DFT results

r2SCAN gives YScRh4 in F-43m a volume of 16.9 Å³/atom.
PET-OMAD-S (machine-learned potential) predicts that hexagonal Mg2ZnO3 in P-6m2 has a volume of 11.2 Å³/atom.
rev-vdW-DF2 gives CdIn2GeAs4 in I-4 a volume of 27.4 Å³/atom.
r2SCAN predicts that tetragonal Cr5B3 in I4/mcm has a volume of 9.0 Å³/atom. Measurements on Cr5B3 (I4/mcm) find a volume of 9.18 Å³/atom (diffraction).
r²SCAN+U gives K3Cu2FeCl9 in C2/m a volume of 23.6 Å³/atom.
r²SCAN+rVV10 gives K2AgAsI6 in R3 a volume of 38.5 Å³/atom.
r²SCAN+U+rVV10 gives trigonal K3Ag2MnCl8 in P-3m1 a volume of 27.1 Å³/atom.
SevenNet-l3i5 (machine-learned potential) gives orthorhombic AlGa2N2P in Imm2 a volume of 13.8 Å³/atom.
BEEF-vdW predicts that InGa3P3Sb in Pm has a volume of 24.7 Å³/atom.
r²SCAN+rVV10 predicts that monoclinic SnGeS4 in C2/m has a volume of 21.5 Å³/atom.
HSE06 gives orthorhombic Pb2CdS3 in Immm a volume of 24.5 Å³/atom.
PET-OMat-S+D3(BJ) (machine-learned potential) predicts that CH4N2Te in Pnma has a volume of 13.3 Å³/atom.
rev-vdW-DF2 gives rhombohedral TaS2 (tantalum(IV) sulfide) in R-3m a volume of 19.6 Å³/atom. In the lab, TaS2 (Fmm2) shows a volume of 35.06 Å³/atom (diffraction).
PBEsol predicts that orthorhombic Hf4Fe4Ir2Rh2AlIn3 in Fmm2 has a volume of 15.2 Å³/atom.
r²SCAN+rVV10 predicts that rhombohedral HgCdTeS in R3m has a volume of 29.7 Å³/atom.
r2SCAN predicts that monoclinic Zn4CO in P21 has a volume of 13.7 Å³/atom.
r2SCAN gives orthorhombic Y3CBi in Cmmm a volume of 24.3 Å³/atom.
r²SCAN+D3(BJ)-ATM gives Mg3ScGaO6 in R3m a volume of 11.4 Å³/atom.
HSE06 predicts that monoclinic Cs2NiRhS4 in P2/m (3/3 superlattice) has a volume of 22.3 Å³/atom.
r²SCAN+rVV10 gives orthorhombic CsCuBrCl in Cmcm a volume of 29.4 Å³/atom.
SevenNet-0 (machine-learned potential) gives tetragonal HfGeO4 (hafnium germanate) in I-4m2 a volume of 12.7 Å³/atom. Measurements on HfGeO4 (I41/a) find a volume of 10.34 Å³/atom (diffraction).
PET-MAD-S 1.6+D3(BJ) (machine-learned potential) predicts that high-temperature hexagonal barium monoaluminate (ε_[1-100] = +1.5%, uniaxial) has a volume of 14.8 Å³/atom. When unstrained BaAl2O4 (P6322) is measured, the volume is 14.88 Å³/atom (diffraction).
r2SCAN gives Sr5MgP2F in I4/mcm a volume of 30.6 Å³/atom.
r2SCAN gives rutile GeO2 in P42/mnm a volume of 9.3 Å³/atom. Experimentally, it has a volume of 9.21 Å³/atom (diffraction).
r²SCAN+rVV10 predicts that orthorhombic MgCN2 (magnesium cyanamide) in Pnma has a volume of 10.4 Å³/atom.
PET-MAD-S 1.6 (machine-learned potential) gives trigonal YAlWSe6 in P312 a volume of 24.7 Å³/atom.
r²SCAN+rVV10 gives monoclinic Pt9SiP20 in P21/c a volume of 15.6 Å³/atom.
optB86b-vdW gives monoclinic LaSbTe in P21/m a volume of 30.9 Å³/atom.
HSE06 gives In2Al3As3Sb2 in Imm2 (+1.5% biaxial strain in the (001) plane) a volume of 27.8 Å³/atom.
Hartree-Fock gives rhombohedral Cd2Mg3S3Se2 in R3m a volume of 26.6 Å³/atom.
r²SCAN+rVV10 predicts that Cu(C4H4N2)(NO3)2·2H2O in C2/c has a volume of 9.2 Å³/atom.
r²SCAN+rVV10 predicts that monoclinic C8H6S2 in P21/c has a volume of 11.5 Å³/atom. Measurements on C8H6S2 (P21/c) find a volume of 11.85 Å³/atom (173 K, diffraction).